Calculated properties

r²SCAN+rVV10 run on amorphous Si45Y35B20 oxynitride with 20% N (remark: a learned potential made the glass) finished: phonon heat capacity Cv(100 K) in the harmonic approximation = 0.224 J/g·K, phonon heat capacity Cv(150 K) in the harmonic approximation = 0.341 J/g·K, phonon heat capacity Cv(200 K) in the harmonic approximation = 0.437 J/g·K, phonon heat capacity Cv(250 K) in the harmonic approximation = 0.515 J/g·K, phonon heat capacity Cv(300 K) in the harmonic approximation = 0.579 J/g·K, phonon heat capacity Cv(400 K) in the harmonic approximation = 0.673 J/g·K
HSE06 run on Cs5RbBi2 (P-6m2) finished: theoretical electronic band gap = 0.30 eV
r2SCAN run on Sc2AlSi2 (C2/m) finished: mean imaginary part of the interband dielectric function from 800 to 2500 nm = 36
rev-vdW-DF2 run on HfSTe (#156) finished: mean atomic volume = 26.0 Å³/atom
r²SCAN+U run on PbCrF₄ (#140) finished: average Bader volume of Pb = 20.1 Å3, average Bader volume of Cr = 12.5 Å3, average Bader volume of F = 14.6 Å3
r2SCAN run on YbNi2Ge2 (I4/mmm), (101) surface, ending in half a plane of Yb over Ni finished: outward shift δz of outer Yb atoms with respect to mid-slab = -0.29 Å
r2SCAN run on Ti4MnCo3 (P4/mmm) finished: unscreened Drude ħω_p = 3.78 eV, minimum unscreened plasma energy over polarizations = 3.46 eV, lowest bulk plasmon energy = 15.91 eV, solar absorptivity of the opaque material = 46 %, visible light transmission (VLT) through a 10 nm film = 16 %, bandwidth of hyperbolic dispersion = 0.00 eV
r²SCAN shifted to the HSE06 gap run on CaAgF₃ (#65) finished: E_onset (direct absorption, α = 1/μm) = 5.39 eV, theoretical absorption onset energy minus bandgap = 1.80 eV, E_onset (direct absorption, α = 10/μm) = 6.55 eV, α_dir(589 nm) = 0.00 per μm, theoretical maximum power conversion efficiency of a 0.5 μm thick solar cell from direct absorption = 0.0 %
r²SCAN+U run on SrMnSeO6 (P312) finished: largest local moment = 2.58 μ_B, volume magnetization μ0M = 0.00 T, energy advantage of parallel spin alignment over the best alternative arrangement = -1 meV per magnetic atom
HSE06 run on Hf4PdPtNi2Si4 (Pm) finished: formation energy per atom = -0.92 eV per atom
r2SCAN run on BaCu(TeO₃)₂ (#15), T = 300 K finished: grain-interior phonon thermal conductivity parallel to a at 100 nm grain size = 1.1 W/mK, lattice contribution to the thermal conductivity along b within one grain of size 100 nm = 1.9 W/mK, phonon thermal conductivity in the c direction inside one 100 nm grain = 1.5 W/mK
PBEsol run on RbKBaSrBr₆ (#146), constrained to the RbKBaSrI₆ lattice (remark: without LO-TO splitting) finished: top zone-centre optical mode = 117 cm^-1
SevenNet-0+D3(BJ) (machine-learned potential) run on Bi₂Sb₂S₃Se₃ (#26), 2D sheet, 2 layers thick finished: cleaving energy = 0.59 J/m2
HSE06 run on 27R-SiC (R3m), +1.5% uniaxial strain along [1-100] finished: mean atomic volume = 10.4 Å³/atom [measured: unstrained SiC (27-layer polytype, R3m): volume = 10.34 Å³/atom (diffraction)]
r²SCAN+rVV10 run on BaSnP (#129) finished: imaginary dielectric function ε2 (interband only) at 3 eV = 5.8, imaginary dielectric function ε2 (interband only) at 5 eV = 7.6
PBE0 run on Ca₇YF₁₆ (#225) finished: magnetic moment per atom = 0.00 μB/atom
r²SCAN+rVV10 run on amorphous Ge42As21Te37 (remark: a learned potential made the glass) finished: density (d) = 5.345 g cm⁻³, Young's modulus = 31.5 GPa, ⟨CN⟩ = 3.06, average bond length = 2.600 Å, formation energy = 0.0805 eV per atom
PET-OMAD-S (machine-learned potential) run on WPtCu (P-6m2) finished: minimum optical phonon frequency ω_min at the Γ point (imaginary modes negative) = 77.63 cm^-1
HSE06 run on RbHg₂BSe₄ (#23) finished: theoretical electronic band gap = 1.42 eV
PBEsol+DMFT run on Mn3Ge (P63/mmc) finished: long-time d-shell moment in the paramagnet (maximum over sites) = 1.545 μ_B, highest instantaneous on-site magnetic moment of the d electrons = 2.429 μ_B, mass enhancement m*/m = 3.591
r²SCAN+U run on BaCrP₂O₇ (#2) finished: second-order elastic constant C24 = -2.3 GPa, second-order elastic constant C25 = 13.7 GPa, second-order elastic constant C26 = -6.0 GPa, second-order elastic constant C34 = 0.5 GPa, second-order elastic constant C35 = -4.0 GPa, second-order elastic constant C36 = -5.0 GPa
HSE06 with spin–orbit coupling run on caesium aluminium molybdate (CsAlMo₂O₈) (#164), conduction electrons finished: thermopower at room temperature for a doping level of 1e+18 cm⁻³ = -743 μV K⁻¹, thermopower at room temperature for a doping level of 1e+19 cm⁻³ = -544 μV K⁻¹, thermopower at room temperature for a doping level of 1e+20 cm⁻³ = -349 μV K⁻¹, thermopower at room temperature for a doping level of 1e+21 cm⁻³ = -166 μV K⁻¹
r2SCAN run on Cd₄GeSe₆ (#9), Li_Cd center (site 2 of 4), substitution level 1/16 finished: unit-cell edge length a = 13.01 Å, length of lattice vector b = 7.416 Å, cell parameter along the c axis = 13.04 Å, average bond length at the dopant site (4 nearest neighbors) = 2.715 Å, relative change in volume per atom = -0.695 %
LDA run on LaNiBi (#216), sheared by +1.2% between the [001] and [110] axes finished: minimum optical phonon frequency ω_min at the Γ point (imaginary modes negative) = 119.0 cm^-1